Calculations on Mo3V3Si2 (#25) with DFT (r2SCAN) yield a single-crystal elastic constant C11 of 451 GPa, a single-crystal elastic constant C12 of 130 GPa, a single-crystal elastic constant C13 of 135 GPa, a single-crystal elastic constant C22 of 463 GPa, a single-crystal elastic constant C23 of 129 GPa and a single-crystal elastic constant C33 of 445 GPa.
With r2SCAN+rVV10, we obtain for K4HgP2 (R-3m) an electron mass m* in the basal (ab) plane of 0.37 m_e and an effective mass of electrons along the crystallographic c axis of 0.25 m_e.
Calculations on C17H18O (#2) with r2SCAN+rVV10 yield a distance between the nearest carbon and hydrogen atoms of 1.08 angstrom, a distance between the nearest carbon and oxygen atoms of 1.22 angstrom and a NN C–C separation of 1.39 angstrom.
With r2SCAN+U, we obtain for FrMo(SO4)2 (P-3) a 4d-projected electron count per Mo site in the occupied bands of 4.0, a centroid of the occupied Mo 4d PDOS (E_VBM = 0) of -2.72 eV, a 3p-projected electron count per S site in the occupied bands of 1.2, a centroid of the occupied S 3p PDOS (E_VBM = 0) of -7.35 eV, a 2p-projected electron count per O site in the occupied bands of 4.9 and a centroid of the occupied O 2p PDOS (E_VBM = 0) of -4.09 eV.
Calculations on Rb9Au3O2 (P-3m1) with DFT (r2SCAN) yield a DOS(EF) (with SOC) of 0.44 per eV per atom.
With CHGNet 0.3.0+D3(BJ) (machine-learned potential), we obtain for stannite copper zinc germanium selenide (+1.8% shear strain between [001] and [100]) a lowest Γ-point phonon frequency excluding acoustic modes (imaginary reported as negative) of 12.66 cm^-1.
With DFT (r2SCAN), we obtain for Sn2In5Mg5 (#12) an ε″ (interband, 0.5 eV) of 150, an ε″ (interband, 0.75 eV) of 86, an ε″ (interband, 1 eV) of 57, an ε″ (interband, 1.25 eV) of 44, an ε″ (interband, 1.5 eV) of 39 and an ε″ (interband, 2 eV) of 27.
With DFT (r2SCAN), we obtain for Ti2GdNaO6 (#36) a maximum local moment m_max of 6.87 μ_B, a magnetization of 0.00 T and a FM stabilisation energy against the most favourable competing order of -1 meV per magnetic atom.
With r2SCAN+rVV10, we obtain for IrKTe3 (#11) a B0 of 38 GPa.
With DFT (r2SCAN), we obtain for Ga3PSb2 (P3m1) a heat of formation of -0.3 eV/atom.
With DFT (r2SCAN), we obtain for Al2InPd5 (#139) an ωp of 6.05 eV, an RMS Fermi velocity of 7.83 ×10⁵ m/s, a figure of merit ρ0λ of 11.2 ×10⁻¹⁶ Ω m², a lowest plasma frequency ωp of 5.68 eV, a maximum Drude plasma frequency of 6.74 eV and a product of resistivity and electron mean free path along the most favourable axis of 9.40 ×10⁻¹⁶ Ω m².
With DFT (r2SCAN), we obtain for AgZnInTe3 (Cm) a B0 of 44 GPa.
With r2SCAN shifted to the HSE06 gap+SOC, we obtain for Na2KSbBr6 (#146) a direct absorption onset at α = 1 μm⁻¹ of 3.69 eV, a calculated offset of the absorption onset above the band gap of 0.02 eV, a direct absorption onset at α = 10 μm⁻¹ of 3.69 eV, a direct contribution to the absorption coefficient at 589 nm of 0.00 per μm and a theoretical maximum power conversion efficiency of a 0.5 μm thick solar cell from direct absorption of 0.6 %.
With r2SCAN+U+rVV10, we obtain for manganese(II) iodide (MnI2) (#164) a depth of the monolayer conduction band minimum below the vacuum level of 3.32 eV, a monolayer total magnetic moment of 5 μB per formula unit, a layer thickness between outermost atomic planes of 3.34 angstrom, a relaxation strain of the exfoliated layer of 0.0 %, a d_interlayer (bulk) of 6.84 angstrom and a closest atomic contact between neighboring layers of 4.25 angstrom.
Calculations on OsKRb2O4 (#139) with DFT (r2SCAN) yield a principal component of the electric field gradient at the rubidium site of 2.96 ×10²¹ V/m², a (Vxx − Vyy)/Vzz at the Rb site of 0.45, a magnitude of CQ(Rb) of 9.56 MHz, a max. NQR freq. (Rb) of 4.94 MHz, a principal component of the electric field gradient at the potassium site of 4.08 ×10²¹ V/m² and a (Vxx − Vyy)/Vzz at the K site of 0.37.
Calculations on Pt2PdMn (#123) with DFT (r2SCAN) yield a DOS(EF) (with SOC) of 0.80 per eV per atom.
Calculations on n-type carriers in Aurivillius-phase calcium bismuth tantalate (#36) with r2SCAN+SOC yield a max. power factor/τ (T = 300 K) of 6.6 ×10¹⁰ W/(m K² s), a max. power factor/τ (T = 600 K) of 20 ×10¹⁰ W/(m K² s) and a max. power factor/τ (T = 900 K) of 33 ×10¹⁰ W/(m K² s).
Calculations on a (103)-oriented surface of Al2AuRu (#123) with DFT (r2SCAN) yield an E_vac − EF of 4.7 eV.
Calculations on TaAgTe4 (#2) with r2SCAN+rVV10 yield a mean atomic volume of 26 Å³/atom.
Calculations on copper germanium selenide (Cu2GeSe3) (#36) with DFT-PBEsol yield a G_Hill of 27.75 GPa, a polycrystalline Young's modulus (Hill) of 73.54 GPa, an energy relative to the Imm2 phase of 14.77 meV atom⁻¹, a Hill-averaged Poisson ratio of 0.325, a longitudinal sound speed in the polycrystalline material of 4.326 km s⁻¹ and a shear sound speed (polycrystalline) of 2.203 km s⁻¹. Experiment gives Cu2GeSe3 (Imm2) a transverse speed of sound of 2.41 km/s (298 K, ultrasonic). Experiment gives Cu2GeSe3 (high-temperature cubic, F-43m) a longitudinal speed of sound of 4.02 km/s (polycrystal, ultrasonic).
With DFT (r2SCAN), we obtain for LaTaO4 (I41/a) (at 1.5 GPa) a lowest Γ-point phonon frequency excluding acoustic modes (imaginary reported as negative) of 63.97 cm^-1, a mean high-frequency relative permittivity of 4.178, a directionally averaged long-wavelength refractive index of 2.044 and an extraordinary minus ordinary refractive index of -0.034. Experiment gives LaTaO4 (monoclinic P21/c) at ambient pressure an electronic permittivity of 4.63 (ceramic, 300 K, infrared reflectivity fit).
With DFT (r2SCAN), we obtain for Ba7Au5 (C2/m) a DOS at EF of 0.64 per eV per atom.
Calculations on CuB2O4 (C2/c) with MS-B86bl (remark: not the ground state) yield a net spin moment of 0.1 μ_B/atom.
With r2SCAN+rVV10, we obtain for Zr4SrSe8 (#166) a lightness in the CIE L*a*b* color space of 66, a CIELAB a* (+ red, − green) of -12, a b* coordinate in CIELAB colour space of 15 and a chroma in the CIE L*a*b* colour space of 19.
With r2SCAN+U, we obtain for Na2Mn(SO4)2·2H2O (P21/c) a mean atomic volume of 10 Å³/atom. Experiment gives Na2Mn(SO4)2·2H2O (P21/c) a volume of 10.52 Å³/atom (diffraction).
With r2SCAN+rVV10 with HSE06 band edges, we obtain for Fm-3m TiC(100) on P43212 ZnP2(001) (remark: this method failed a lab check: a barrier's change between two metals on one substrate) a ΦBn of 0.97 eV and a ΦBp of 1.15 eV.
With DFT (r2SCAN), we obtain for Tl3Pt2Gd3 (#189) a Gd-5d N(EF) per eV per Gd atom of 0.63, a Gd-4f N(EF) per eV per Gd atom of 0.050, a Pt-5d N(EF) per eV per Pt atom of 0.13, a Tl-6s N(EF) per eV per Tl atom of 0.032 and a Tl-6p N(EF) per eV per Tl atom of 0.45.
Calculations on YSH (#187) with PET-OMat-S (machine-learned potential) yield a mean atomic volume of 15 Å³/atom.
With r2SCAN+rVV10, we obtain for 3R-molybdenum sulfide selenide (#160) an effective mass of holes in the a–b plane of 0.76 m_e and a hole effective mass along the c axis of 1.1 m_e.
Calculations on GaSrAsO (#186) (temperature: 300) with Boltzmann equation in PET-MAD, on a structure that the potential relaxed and DFT didn't yield a MLIP-BTE fraction of phonon thermal conductivity arising from intermode tunneling at 300 K of 0.95 %, a four-phonon scattering fraction for heat-carrying phonons at 300 K (BTE, MLIP) of 8.0 %, a phonon mean free path at 50% cumulative lattice thermal conductivity at 300 K (BTE, machine-learning potential) of 27.5 nm, an aa component of the lattice thermal conductivity tensor at 300 K (phonon Boltzmann equation, ML interatomic potential) of 9.13 W m⁻¹ K⁻¹, a κ_lat along the b axis at 300 K from the phonon Boltzmann equation with a machine-learned potential of 9.13 W m⁻¹ K⁻¹ and a lattice thermal conductivity κL in the c direction at 300 K from the phonon BTE with a machine learning interatomic potential of 5.10 W m⁻¹ K⁻¹.
With HSE06+SOC, we obtain for hole carriers in β-indium monoselenide a thermoelectric power at 900 K and a carrier density of 1e+18 cm⁻³ of 563 uV/K, a thermoelectric power at 900 K and a carrier density of 1e+19 cm⁻³ of 366 uV/K and a thermoelectric power at 900 K and a carrier density of 1e+20 cm⁻³ of 176 uV/K.
With r2SCAN+rVV10, we obtain for a (011)-oriented surface of UAuRbSe3 (#63) (Au termination above Se, from the bulk band edges) a surface electron affinity of 4.3 eV.